Simulation summary

Q: What does r2SCAN give for monoclinic Pt$_2$PdSr$_8$ in C2/m?
A: The K$_0$ is 24 GPa.

As measured, Y2Si2O7 (γ, P21/c) has a bulk modulus of 112 GPa (ceramic).
Q: What does PBEsol give for Y2Si2O7 in Fd-3m?
A: The K$_0$ is 235 GPa.

Task: estimate the r²SCAN+U result for cubic Ti$_4$Zn$_3$CaO$_{12}$ in Im$\bar{3}$.
Answer: K$_0$ 220 GPa

Q: What does r2SCAN give for hexagonal Pd$_2$RhCa$_3$Sr$_3$ in P$\bar{6}$?
A: The K$_0$ is 37 GPa.

Task: estimate the r2SCAN result for tetragonal GaZn$_2$AuSr in I4mm.
Answer: K$_0$ 68 GPa

Task: estimate the r2SCAN result for tetragonal ZnCo$_3$Ti$_2$ in P4/mmm.
Answer: K$_0$ 158 GPa

As measured, LaAl3 (P63/mmc) has a bulk modulus of 63 GPa (high-pressure equation of state).
Q: What does r2SCAN give for D019 lanthanum trialuminide?
A: The K$_0$ is 65 GPa.

Task: estimate the r2SCAN result for rhombohedral Ti$_3$MgC$_2$N$_2$ in R$\bar{3}$m.
Answer: K$_0$ 237 GPa

Q: What does r2SCAN give for La3Rh2 in R-3?
A: The K$_0$ is 56 GPa.

Task: estimate the r2SCAN result for tetragonal Au$_2$Pd$_9$Mo in P4/mmm.
Answer: K$_0$ 185 GPa

Q: What does r2SCAN give for tetragonal InCuZr$_2$ in P4/mmm?
A: The K$_0$ is 111 GPa.

Q: What does r2SCAN give for Sc5ZrIn2 in Pbam?
A: The K$_0$ is 70 GPa.

Q: What does r²SCAN+U give for Na2NiO2 in Cmc21?
A: The K$_0$ is 83 GPa.

Q: What does r2SCAN give for Sr2AgZn in P21/m?
A: The K$_0$ is 28 GPa.

Task: estimate the r2SCAN result for tetragonal Co$_5$V$_4$Sb$_5$ in I$\bar{4}$.
Answer: K$_0$ 152 GPa

Task: estimate the r2SCAN result for rhombohedral RhSr$_3$KO$_6$ in R$\bar{3}$c.
Answer: K$_0$ 86 GPa

Task: estimate the r2SCAN result for trigonal Cr$_8$MoTa$_3$ in P3m1.
Answer: K$_0$ 262 GPa

Task: estimate the r2SCAN result for orthorhombic Sc$_3$Te$_2$ in Pnma.
Answer: K$_0$ 75 GPa

Task: estimate the r2SCAN result for trigonal Al$_5$InAs$_4$P$_2$ in P3m1.
Answer: K$_0$ 77 GPa

Q: What does r2SCAN give for orthorhombic Ga$_9$Co$_2$Y$_3$ in Immm?
A: The K$_0$ is 96 GPa.

Q: What does r2SCAN give for CrPt5 in Cmmm?
A: The K$_0$ is 245 GPa.

Task: estimate the PET-MAD-S 1.6+D3(BJ) (machine-learned potential) result for monoclinic InSbSeTe$_2$ in C2/m.
Answer: K$_0$ 32 GPa

Task: estimate the r²SCAN+U result for triclinic FeB$_2$O$_4$ in P$\bar{1}$.
Answer: K$_0$ 177 GPa

Q: What does r²SCAN+U give for cubic Ru$_2$Zn$_2$Cu$_3$NaO$_{12}$ in Pn$\bar{3}$?
A: The K$_0$ is 186 GPa.